First-principles data

SOGGA predicts that KLiZnTe2 in I-4m2 has an elastic constant C33 of 40.63 GPa, an elastic constant C44 of 7.65 GPa, a Poisson's ratio (Hill average) of 0.290, a longitudinal speed of sound in a polycrystal of 3.007 km/s, a transverse speed of sound in a polycrystal of 1.635 km/s and an elastic Debye temperature of 180.5 K.
r2SCAN+rVV10 gives C4H14F2N2O10P2U2 in P-1 an elastic constant (C11) of 35.4 GPa, an elastic constant (C12) of 19.0 GPa, an elastic constant (C13) of 11.5 GPa, an elastic constant (C22) of 77.0 GPa, an elastic constant (C23) of 16.6 GPa and an elastic constant (C33) of 45.9 GPa.
DFT-PBEsol predicts that N substituting for C in a sheet of Nb2CSe2 (1 in 9) has a work function of 5.0 eV.
DFT-r2SCAN gives Na3OsH7 in P42/mnm an electron mass (in the ab plane) of 0.56 m_e and an electron mass (along c) of 6.6 m_e.
DFT-r2SCAN gives La3ZnGa2 in P4/mmm a states at the Fermi level per eV per atom of its element (La 5d) of 0.88, a states at the Fermi level per eV per atom of its element (La 4f) of 0.12, a states at the Fermi level per eV per atom of its element (Zn 3d) of 0.013, a states at the Fermi level per eV per atom of its element (Ga 4s) of 0.042 and a states at the Fermi level per eV per atom of its element (Ga 4p) of 0.50.
r2SCAN+rVV10 with HSE06 band edges gives the In(001)/1L α-In2Se3 (tetrahedral In down) junction (remark: this method failed a lab check: a barrier's change between two contacts, against spectra) an electron barrier of 0.129 eV and a hole barrier of 1.409 eV.
r2SCAN+rVV10 gives a TiSi2(010) [Cmcm]/rhombohedral InSe(0001) stack (remark: this method failed a lab check: work of separation) a work of separation of 0.98 J/m².
r2SCAN+rVV10 gives Na2LiPuCl6 in R3 a sizes of spin moments (with spin-orbit coupling, Pu) of 4.53 μB and a net spin moment (with spin-orbit coupling) of 4.85 μB per formula unit.
r2SCAN + SOC predicts that BaCa2O3 in P-3m1 has a r2SCAN gap with the coupling of 2.89 eV.
DFT-r2SCAN predicts that Ho3CuGeS7 in P63 has an electrons per atom (filled shells, S 3p) of 4.7 and a band centre from the valence band top (filled shells, S 3p) of -2.81 eV.
r2SCAN+rVV10 predicts that HfSnS3 in Pnma has a rms displacement at 298 K (Hf, a) of 0.108 Å, a rms displacement at 298 K (Hf, b) of 0.081 Å, a rms displacement at 298 K (Hf, c) of 0.104 Å, a rms displacement at 298 K (Sn, a) of 0.136 Å, a rms displacement at 298 K (Sn, b) of 0.120 Å and a rms displacement at 298 K (Sn, c) of 0.178 Å.
r2SCAN+rVV10 with HSE06 band edges predicts that F at the O position in C14H14N12O6Zn in P-1 (chemical potentials from equilibrium with the compound's decomposition products, position 2i, (x, y, z) = (0.31, 0.17, 0.0)) (remark: further charges may be stable) has a formation energy with Fermi level in mid gap of 0.82 eV.
r2SCAN+D3 predicts that ErFeO3 in Pnma has a volume of 11 Å³ per atom. Experiment gives ErFeO3 (Pnma) a volume of 11.15 Å³/atom (diffraction).
r2SCAN with HSE06's shift predicts that amorphous B65Ba27Al8 oxide (remark: a learned potential made the glass) has a calculated Tauc gap of 6.36 eV and a refractive index at 633 nm of 1.626.
DFT-r2SCAN gives Hf2Ti4Au3C3 in C2/c an energy of formation of -0.8 eV per atom.
DFT-r2SCAN predicts that Ti2Cr2C3 in C2/m has a density of 5.32 g/cm³, an energy above competing phases of 27 meV/atom, a cohesive energy of 6.13 eV/atom and a states at Fermi level of 0.44 per eV per atom.